Crystal & Symmetry & Case & experiment & Functional & Remark & Result \\
\hline
Ni$_5$Sb(PO$_4$)$_6$ & R3, No. 146 & - & - & r²SCAN+U & - & m* of holes parallel to the (001) plane 21 m_0 \\
Al$_4$SiO$_8$ & C2/m, No. 12 & - & - & r²SCAN & - & Froehlich coupling parameter of the electron polaron 1.71; electron polaron stabilization energy 176 meV; electron polaron effective mass 0.58 m_0; valence-band Fröhlich constant 6.53; average energy of the polar longitudinal-optic modes 101 meV \\
Cr$_5$Se$_8$(20$\bar{1}$) surface & C2/m, No. 12 & terminated by Cr over 3 Se & - & r²SCAN & - & electron work function 4.16 eV \\
RbHgF$_2$Br & P2$_1$/m, No. 11 & - & - & SCAN+rVV10 & doubtful & m$_h$* (harmonic average over directions) 5.809 m_0 \\
K$_3$BSe$_3$ & P2$_1$/m, No. 11 & - & - & the RPA on the volume (on r²SCAN's orbitals) & - & RPA atomic volume 29.49 Å^3/atom \\
MgCoGaO4 & P4122 & - & - & r²SCAN+U shifted to the HSE06 gap & - & refractive index at 589 nm (E ⊥ c) 2.08; RI at 589 nm (along c) 2.07 \\
Nb2VCo9 & P4/mmm & - & - & r²SCAN & - & shortest Co–Co distance 2.46 Å; shortest V–Co distance 2.46 Å; shortest Nb–Co distance 2.54 Å \\
Ga$_2$CrSbO$_8$ & Cmmm, No. 65 & - & - & r²SCAN+U & - & bulk modulus 222 GPa \\
CuAu$_2$AsS$_4$ & I$\bar{4}$2m, No. 121 & - & - & r²SCAN+SOC & - & density of states within about 0.2 eV of the Fermi energy 0.167 states/eV per atom \\
Mg$_3$Si$_2$As$_4$ & C2/c, No. 15 & - & - & r²SCAN & - & elastic tensor component C$_{11}$ 102 GPa; elastic tensor component C$_{12}$ 27.5 GPa; elastic tensor component C$_{13}$ 36.6 GPa; elastic tensor component C$_{22}$ 105 GPa; elastic tensor component C$_{23}$ 36.8 GPa; elastic tensor component C$_{33}$ 111 GPa \\
RbCeON & R3m, No. 160 & - & - & r²SCAN & - & mean Rb Bader volume 24.8 Å³; mean Ce Bader volume 16.8 Å³; mean O Bader volume 16.4 Å³; mean N Bader volume 17.1 Å³ \\
Ca$_3$Ag$_3$Ga$_8$ & Immm, No. 71 & - & - & r²SCAN & - & E$_{form}$ -0.43 eV/atom \\
Ni$_2$Sc$_2$Te$_5$ & C2/m, No. 12 & - & - & r²SCAN+rVV10 & - & density ρ 5.80 g cm⁻³; decomposition energy ΔE$_d$ (compound minus competing phases) 143 meV/atom; atomization energy per atom 4.17 eV/atom; density of states at the Fermi energy 0.55 per eV per atom \\
La2FeRhSi4 & Amm2 & - & - & r²SCAN & - & density ρ 6.03 g cm⁻³ \\
Fm-3m GdSb(100) on C2/m AlNbO4(001) & - & - & - & r²SCAN+rVV10 & this method failed a lab check: work of separation & work of separation per unit area 0.52 J/m² \\
Hf$_2$NiAl$_8$ & P4/mmm, No. 123 & - & - & r²SCAN & - & perceptual lightness L* 77; a* (CIELAB colour) 1; CIE b* -1; C* value in CIELAB color space 2 \\
MoCo$_2$Ru & Pmm2, No. 25 & - & - & r²SCAN & - & V$_{zz}$ at the Mo nucleus 2.24 ×10²¹ V/m²; EFG asymmetry (Mo) 0.90; absolute value of eQV_zz/h at the molybdenum nucleus 1.19 MHz; highest Mo NQR frequency 0.320 MHz; V$_{zz}$ at the Ru nucleus 0.94 ×10²¹ V/m²; EFG asymmetry (Ru) 0.99 \\
In$_2$TeO$_6$ & P321, No. 150 & In$_\text{Te}$, site 1a: 0 0 0 & - & r²SCAN with HSE06 band edges & - & number of unpaired electrons (q = +2) 3; number of unpaired electrons (q = 0) 3; number of unpaired electrons (q = -1) 2; number of unpaired electrons (q = -2) 1; number of unpaired electrons (q = -3) 0.00 \\
La$_4$CoBiSb & Cmcm, No. 63 & - & - & r²SCAN+rVV10 & - & mean La Bader volume 25.5 Å³; mean Co Bader volume 19.6 Å³; mean Bi Bader volume 48.7 Å³; mean Sb Bader volume 48.1 Å³ \\
ScZr$_{11}$ & P6/mmm, No. 191 & - & - & r²SCAN & - & absorption cross section per unit volume of a small sphere in water from 400 to 700 nm 13 μm²/μm³; absorption cross section per unit volume of a small sphere in water from 700 to 1350 nm 4.4 μm²/μm³ \\
NaTiSnCl$_6$ & C2/c, No. 15 & - & - & r²SCAN+U+rVV10 & - & centre of gravity of the occupied Cl 3p states with respect to the top of the valence band -3.04 eV \\
C6H6CdN8O4 & C2/c & - & volume = 10.92 Å³/atom (293 K, diffraction) & r²SCAN+rVV10 & - & average volume per atom 10.6 Å^3/atom \\
Ti3Fe & Cmcm & - & - & r²SCAN & - & average Bader charge of Ti 0.71 e; average Bader charge of Fe -2.13 e \\
SrHgGeS4 & Ama2 & - & - & r²SCAN+rVV10 & - & shortest Ge–S distance 2.19 Å; shortest Hg–S distance 2.43 Å; shortest Sr–S distance 3.03 Å \\
FeRhSn$_4$ & I422, No. 97 & - & - & r²SCAN & - & shortest Fe–Rh distance 2.73 Å; shortest Rh–Sn distance 2.82 Å \\
C$_{14}$H$_9$LaN$_2$O$_{10}$ & P$\bar{1}$, No. 2 & - & - & r²SCAN+rVV10 & - & V$_{zz}$ at the La nucleus 6.60 ×10²¹ V/m²; EFG asymmetry (La) 0.97; absolute value of eQV_zz/h at the lanthanum nucleus 32.9 MHz; highest La NQR frequency 6.32 MHz \\
Ge$_2$VO$_6$ & C2/c, No. 15 & - & - & HSE06 & - & calculated bandgap 2.82 eV \\
CsCuNpS$_3$ & Cmcm, No. 63 & - & - & r²SCAN+rVV10 & - & bulk modulus 39 GPa \\
MnZnF4 & P-1 & - & - & r²SCAN+rVV10 & not the ground state & magnetic moment per atom 0.83 μ_B/atom \\
AuSnTe & P2$_1$3, No. 198 & - & - & r²SCAN+rVV10 & - & rigidity modulus 26.4 GPa; Young's modulus (Y) 70.9 GPa; Poisson's ratio 0.34; density ρ 9.50 g cm⁻³; bulk modulus 74.3 GPa; elastic anisotropy (universal index) 0.10 \\
AgCuRuO$_4$ & Imma, No. 74 & - & - & r²SCAN+U & - & mean Ag Bader volume 18.1 Å³; mean Cu Bader volume 10.5 Å³; mean Ru Bader volume 10.2 Å³; mean O Bader volume 11.6 Å³ \\
Ba$_2$PdZn$_3$Ge$_4$ & P$\bar{4}$m2, No. 115 & - & - & r²SCAN & - & wavelength of the reflectance dip 660 nm; reflectivity at the dip wavelength 45 % \\